First-principles data

With PBEsol, we obtain for Na2ZnBr4 in #65 a mean electron mass of 0.37 m_e.
With vdW-DF3-opt2, we obtain for RbKZn2Sb2 in #164 a mean electron mass of 0.04 m_e.
With rVV10, we obtain for C6Al2Cl10N2S4 in #2 (at 2 GPa) (remark: doubtful) a mean electron mass of 1.68 m_e.
Calculations on Y2Sc2AlN5 in #71 with r2SCAN (remark: doubtful) yield a mean electron mass of 0.31 m_e.
With r2SCAN, we obtain for BaBe(AsO4)F in #9 a mean electron mass of 0.55 m_e.
Calculations on Co2Mn3Fe(PO4)6 in #1 with r²SCAN+U yield a mean electron mass of 1.30 m_e.
With r²SCAN+rVV10, we obtain for LaAuOSe in #4 a mean electron mass of 0.83 m_e.
With r2SCAN, we obtain for 2H-strontium nickelate (at 3 GPa) a mean electron mass of 1.32 m_e.
Calculations on Tl2NaLaF6 in I4/m with TASK yield a mean electron mass of 0.60 m_e.
With r²SCAN+rVV10, we obtain for C14H12MnN2O4S in #2 a mean electron mass of 9.30 m_e.
With r2SCAN, we obtain for PbZn4Se2Te3 in #160 a mean electron mass of 0.77 m_e.
Calculations on Cr2OSe in #11 with r2SCAN yield a mean electron mass of 1.30 m_e.
With r²SCAN+rVV10, we obtain for Ca5CdSe6 in #12 a mean electron mass of 0.39 m_e.
Calculations on C6H12PN3S in #160 with r²SCAN+rVV10 yield a mean electron mass of 1.00 m_e.
With r²SCAN+rVV10, we obtain for C12H8F6O3 in #2 a mean electron mass of 5.20 m_e.
Calculations on Rb3SiH7 in P4/mbm (on the lattice of K3SiH7) with PBEsol (remark: doubtful) yield a mean electron mass of 0.44 m_e.
With r2SCAN, we obtain for GdTmAg2O4 in #164 a mean electron mass of 0.62 m_e.
Calculations on Mg3ZnSe2Te2 in #5 with r2SCAN yield a mean electron mass of 0.19 m_e.
Calculations on Cd4MnSeS4 in I-4 with r²SCAN+rVV10 yield a mean electron mass of 0.20 m_e.
Calculations on Mg2Cd2Zn2SO5 in #5 with r2SCAN yield a mean electron mass of 0.22 m_e.
Calculations on CsRbRuO4 in P21/m with r2SCAN yield a mean electron mass of 35.00 m_e.
With v2-sregTM, we obtain for ScAg3As2O8 in #12 (ε_biax = +0.8% in the (100) plane) a mean electron mass of 0.38 m_e.
Calculations on Ba2SiSe2S2 in #11 with r2SCAN yield a mean electron mass of 0.58 m_e.
With r2SCAN, we obtain for defect chalcopyrite cadmium gallium sulfide a mean electron mass of 0.25 m_e. In experiments on it, the electron mass is 0.19 m_e (single crystal, in the basal plane, 10 K, analysis of measured exciton spectra).